Calculated properties

At the rVV10 level, a two-dimensional crystal of LuTlPI (2L, parallel, top-layer Tl over bottom-layer I) (remark: doubtful) shows an electron affinity χ of 3.95 eV.
When GaN (F-43m) is measured, the density is 6.095 g/cm³ (zincblende) and a = 4.52 Å (cubic, 300 K). At the PBEsol level, zinc-blende GaN in F-43m shows a theoretical density of 6.117 g/cm3, a ⟨d_NN⟩ of 1.947 Å, an a of 4.497 Å and a ⟨d_NN⟩ (Ga site, 4-fold coordination) of 1.947 Å.
At the PBE+D3(BJ) level, TiMoTe4 in #11 (biaxially strained by -3% in the (001) plane) shows a largest Te–ligand distance in the first coordination shell of 2.788 Å and an out-of-plane strain normal to (001) of 3.762 %.
At the HSE06 level, perovskite-type AgTiO2F shows a calculated VBM–CBM gap of 2.71 eV.
According to r²SCAN, CaPd2AuGe in #129 has a theoretical density of 9.05 g/cm3, a cohesive energy (E_coh) of 4.17 eV per atom and an electronic DOS g(E_F) of 0.38 per eV per atom.
According to r²SCAN, ordered Na0.5Li2.5Sn2 in #160 has a theoretical density of 3.97 g/cm3, a decomposition energy ΔE_d (compound minus competing phases) of 96 meV/atom, a cohesive energy (E_coh) of 2.47 eV per atom and an electronic DOS g(E_F) of 0.23 per eV per atom.
At the PBEsol level, KNi2In9 in #191 shows a theoretical density of 7.01 g/cm3 and an electronic DOS g(E_F) of 0.33 per eV per atom.
At the vdW-DF2 level, AsAlNSb in R3m shows a volume of 23.7 Å3/atom.
According to r²SCAN+rVV10 with independent particles and HSE06's gap, Cd2SbBF4 in #19 has an IPA optical dielectric constant of 4.46, a spread in the absorption edge across light polarizations of 0.02 eV, a theoretical maximum solar cell efficiency for a film 500 nm thick of 3.9 % and an α(589 nm) of 0.00 per μm.
At the r²SCAN level, KCuSe in #194 shows a calculated minimum direct band gap of 0.61 eV.
At the PBE level, Cs2CuP in Cmcm shows a magnetic moment of 0.00 μB per atom.
At the r²SCAN, from the optical spectrum level, Y2CuO2 in #139 shows a free-carrier plasma frequency ω_p of 3.87 eV.
According to r²SCAN+rVV10, silicon dicarbodiimide (Si(CN2)2) in #118 has a theoretical density of 1.38 g/cm3 and a cohesive energy (E_coh) of 5.85 eV per atom.
At the r²SCAN level, BaPtSn3 in #107 shows a theoretical density of 8.42 g/cm3, a decomposition energy ΔE_d (compound minus competing phases) of -64 meV/atom, a cohesive energy (E_coh) of 4.23 eV per atom and an electronic DOS g(E_F) of 0.34 per eV per atom.
When CsCl (Pm-3m) is measured, the density is 3.97 g/cm³ (288 to 298 K) and the cohesive energy is 3.23 eV per atom. At the r²SCAN+rVV10 level, α-cesium chloride in #221 shows a theoretical density of 4.10 g/cm3 and a cohesive energy (E_coh) of 3.39 eV per atom.
At the HSE06 level, CoAuSe2Br4 in P21 shows a calculated VBM–CBM gap of 1.10 eV.
At the r²SCAN level, Na2PtTe2 in #71 shows an optical dielectric constant of 8.14.
At the PBEsol level, potassium pentaselenide (K2Se5) in #63 (compare: mixture) shows a GGA-PBEsol atomic volume of 27.62 Å3/atom and a PBEsol formation energy of -0.594 eV per atom.
According to r²SCAN+rVV10, YNi3Zn2 in P6/mmm has a magnetic moment of 0.00 μB per atom.
According to r²SCAN+rVV10, Rb4Ga4Sn19 in #218 has an E_f of -0.24 eV per atom.
Experiment gives SnWO4 (phase not stated) a formation enthalpy of -1163 kJ/mol (298 K). At the r²SCAN level, SnWO4 in Cc shows an E_f of -1.99 eV per atom.
Measurements on Cu (Fm-3m) find a volume of 11.83 Å³/atom (diffraction). At the r²SCAN level, Cu in Fm-3m shows a volume of 11.4 Å3/atom.
At the r²SCAN+rVV10 level, Mo2PoSe4 in #164 shows a calculated VBM–CBM gap of 0.00 eV.
According to r²SCAN+rVV10, Sr3Fe2O5(OH)2·2H2O in #5 has a largest local moment of 3.59 μ_B, a μ_0M of 0.00 T and a ferromagnetic stabilization energy relative to the lowest competing magnetic order of -368 meV per magnetic atom.
At the PBEsol+DMFT at 600 K with a fixed double counting, paramagnetic level, Mn3Ni2Al in #123 (double counting: fixed, kelvin: 600) shows a DMFT bandgap E_g in the PM phase of 0.0 eV, a largest long-lived local moment along one axis in paramagnetic DMFT of 3.5 μ_B and a largest unscreened (instantaneous) local moment along one axis within DMFT of 3.71 μ_B.
At the HSE06 level, Ba3W2O9 in #167 shows a calculated VBM–CBM gap of 5.03 eV.
At the r²SCAN level, Pb2(CN2)S in #11 shows a volume of 20.3 Å3/atom.
At the r²SCAN level, K3Ag3Sb2 in R-3m shows a volume of 31.1 Å3/atom.
According to r²SCAN, YAgO2 in #194 has a CBM effective mass of 0.36 mₑ.
According to r²SCAN, Rb2CaHf8N12 in #12 has an E_f of -1.71 eV per atom.
At the r²SCAN+rVV10 level, CdFeS2 in I-42d shows a theoretical density of 4.40 g/cm3, a decomposition energy ΔE_d (compound minus competing phases) of 57 meV/atom and a cohesive energy (E_coh) of 3.70 eV per atom.
At the r²SCAN level, MgPd3 in I4/mmm shows a volume of 15.2 Å3/atom.